formula, space group, system, theory, calculated band gap [eV], expt.
MoP, P-6m2, -0.5% uniaxial strain along [11-20], DFT (PBEsol), 0.0, "unstrained MoP (P-6m2): band gap 0 eV (a metal, no gap)"
Li2Mg2HgCd5, "Amm2, No. 38", -, r2SCAN meta-GGA, 0.0, -
Cs2MoICl5, C2/m, -, r2SCAN+U+rVV10, 0.9, -
CaB4O7, "R-3, No. 148", start: r²SCAN, GW (G₀W₀@r2SCAN), 8.5, -
LiMgCd2, "Fm-3m, No. 225", -, r2SCAN meta-GGA, 0.0, -
B1 NaCl, -, biaxially strained by +1.5% in the (001) plane, HSE06 hybrid DFT, 6.5, "unstrained NaCl (rock salt (B1), Fm-3m): band gap 8.44 eV"
KGe5P7, "Pmc2_1, No. 26", -, HSE06 hybrid DFT, 2.1, -
BPH4, "Amm2, No. 38", -, HSE06 hybrid DFT, 5.9, -
V6FeRh, "Pm-3, No. 200", -, r2SCAN meta-GGA, 0.0, -
CaSiF6, "Fm-3m, No. 225", -, DFT (PBEsol), 7.5, -
zincblende ZnO, -, -, DFT (PBE), 0.6, band gap 3.27 eV (zinc blende)
NaCaYF6, "P3, No. 143", -, HSE06 hybrid DFT, 10.0, -
CsLiHg2Br6, "I4/mcm, No. 140", -, r2SCAN+rVV10, 2.8, -
ScInAl2N4, "R3m, No. 160", -, DFT (PBEsol), 1.5, -
PdCl3, "C2/c, No. 15", -, QSGW, 1.5, -
Lu2TeS2, "R-3m, No. 166", -, HSE06 hybrid DFT, 2.5, -